Calculated properties

* RhSbO4 (I41md, No. 109): r2SCAN rms displacement at 298 K (Rh, c) 0.043 Å, rms displacement at 298 K (Rh, perpendicular to c) 0.053 Å, rms displacement at 298 K (Sb, c) 0.045 Å, rms displacement at 298 K (Sb, perpendicular to c) 0.055 Å, rms displacement at 298 K (O, c) 0.059 Å, rms displacement at 298 K (O, perpendicular to c) 0.088 Å
* NaV(SO4)2 (R-3, No. 148): r2SCAN+U energy above hull 18 meV/atom, density 3.09 g/cm³
* double perovskite La2ZnIrO6: r2SCAN field gradient Vzz (La) -9.72 ×10²¹ V/m², field gradient's asymmetry (La) 0.57, quadrupole coupling size (La) 48.4 MHz, highest NQR line (La) 10.0 MHz, field gradient Vzz (Zn) 2.02 ×10²¹ V/m², field gradient's asymmetry (Zn) 0.54
* Rb3NbS4 (Pnma, No. 62): r2SCAN+rVV10 (remark: without LO-TO splitting) highest zone-center phonon 460 cm-1
* K2MnBr4 (P21/m, No. 11): r2SCAN+U+rVV10 nearest neighbours (Mn–Br) 2.49 Å, nearest neighbours (K–Br) 3.25 Å
* O57.14Al28.57Mg14.29 glass, Si replacing Al: HSE06 (remark: this method missed its lab check; a learned potential made the glass; only 2 of 6 sites gave a value) standard deviation over sites of the vertical level above valence band (charge 0 to +1) 0.45 eV
* Fm-3m CaS(100) on I4/mmm Sr2TiO4(001): r2SCAN+rVV10 work of separation 1.41 J/m², shortest distance across 2.46 Å, interface dipole 2.07 eV
* Mn5Co6Al (Cmmm, No. 65): r2SCAN elastic constant (C11) 397 GPa, elastic constant (C12) 65.5 GPa, elastic constant (C13) 149 GPa, elastic constant (C22) 398 GPa, elastic constant (C23) 145 GPa, elastic constant (C33) 320 GPa
* C10H23NOZn (P-1, No. 2): r2SCAN+rVV10 field gradient Vzz (N) -9.38 ×10²¹ V/m², field gradient's asymmetry (N) 0.03, quadrupole coupling size (N) 4.64 MHz, highest NQR line (N) 3.51 MHz, field gradient Vzz (Zn) -13.3 ×10²¹ V/m², field gradient's asymmetry (Zn) 0.22
* Cu2NpIrO8 (Cmmm, No. 65): r2SCAN+U volume 12 Å³/atom
* Ba2CaSe3 (P-3m1): r2SCAN+rVV10 elastic constant (C11) 74.1 GPa, elastic constant (C12) 24.6 GPa, elastic constant (C13) 31.8 GPa, elastic constant (C33) 72.4 GPa, elastic constant (C44) 35.3 GPa, elastic constant (C14) 10.5 GPa
* iron(III) phosphinate (R-3, No. 148): r2SCAN+rVV10 magnetic moment 0.0 μB/atom
* Li3PuO4 (I4/mmm): SevenNet-0 (machine-learned potential) shear modulus (Hill average) 63.50 GPa, Young's modulus (Hill average) 157.1 GPa, elastic constant C11 236.9 GPa, elastic constant C12 30.08 GPa, elastic constant C13 52.23 GPa, elastic constant C33 160.6 GPa
* C10H6CaN4O4 (I41/amd, No. 141), conduction electrons: r2SCAN+SOC Seebeck coefficient at 300 K (doping 1e+18 per cm³) -706 μV/K, Seebeck coefficient at 300 K (doping 1e+19 per cm³) -508 μV/K, Seebeck coefficient at 300 K (doping 1e+20 per cm³) -310 μV/K, Seebeck coefficient at 300 K (doping 1e+21 per cm³) -112 μV/K
* Au2HgSnTe4 (I-42m, No. 121): optB88-vdW density of states within about 0.2 eV of the Fermi level 0.213 states/eV per atom
* Y5AgSe8 (F-43m, No. 216): r2SCAN+rVV10 rms displacement along one axis at 0 K (Ag) 0.050 Å, rms displacement along one axis at 0 K (Y) 0.043 Å, rms displacement along one axis at 0 K (Se) 0.045 Å
* YZrIrO6 (Pca21, No. 29): r2SCAN largest atomic moment 0.56 μB, magnetisation 0.00 T, lead of parallel spins over the best other order -82.2 meV per magnetic atom
* K2Li(NH2)3 (P42/m, No. 84): r2SCAN elastic constant (C11) 34.8 GPa, elastic constant (C12) 11.5 GPa, elastic constant (C13) 13.1 GPa, elastic constant (C33) 30.5 GPa, elastic constant (C44) 10.5 GPa, elastic constant (C66) 14.2 GPa
* SrMg10Ag2 (Fmmm, No. 69): r2SCAN elastic constant (C44) 35.3 GPa, elastic constant (C55) 11.2 GPa, elastic constant (C66) 18.6 GPa
* RhPd6Ni (P4/mmm, No. 123), Cu replacing Rh, 1 in 4: PBEsol lattice constant a 3.817 Å, lattice constant c 7.653 Å, mean distance from the doped site to its 12 nearest neighbours 2.707 Å, change in volume per atom -0.431 %
* CoPtNiSi3 (Pmm2, No. 25), -1.2% uniaxial strain along [100]: r2SCAN+rVV10 volume 13 Å³/atom
* Nb2Ru, (001) slab, about 10 Å thick, with Al for the outermost Nb: LDA work function 3.4 eV
* Ni2AsTe (P-6m2, No. 187): r2SCAN resistivity times mean free path along worst axis 9.53 ×10⁻¹⁶ Ω m²
* Mg3B6C8 (P21, No. 4): r2SCAN density 2.38 g/cm³, cohesive energy 6.24 eV/atom
* Sr2PtP (P21/m, No. 11): r2SCAN+rVV10 permittivity at 633 nm (ε1) 7.5, permittivity at 633 nm (ε2) 16
* xenon (P63/mmc, No. 194), at 1.5 GPa: rVV10 theoretical band gap 5.9 eV [lab value: Xe (Fm-3m) at ambient pressure: band gap = 9.3 eV (exciton series limit in absorption and reflection)]
* SrCo3(CO3)4 (R3, No. 146): r2SCAN+U (remark: Some of its fitted couplings may be false, so none of these values can be relied on) mean spins with what they induce (Co) 3 μB
* Cs2LiCrI6 (P-3m1, No. 164), neutral native I interstitial, 30-atom cell, from the pure elements: PBEsol formation energy 1.1 eV
* Fe3CuSb8 (P2/m): r2SCAN largest spin moment within a sphere 2.10 μB
* Y2NiAlSi (Imm2, No. 44): r2SCAN colour CIELAB (L*) 77, colour CIELAB (a*) 4, colour CIELAB (b*) 5, colour CIELAB (C*) 6
* Zr3C2P (P63/mmc, No. 194): r2SCAN field gradient Vzz (C) 0.34 ×10²¹ V/m², field gradient's asymmetry (C) 0.00, field gradient Vzz (P) -1.17 ×10²¹ V/m², field gradient's asymmetry (P) 0.00
* Fe6AlSi (P4/mmm, No. 123): r2SCAN log moment slope with log volume 0.84, hydrostatic bulk modulus 165 GPa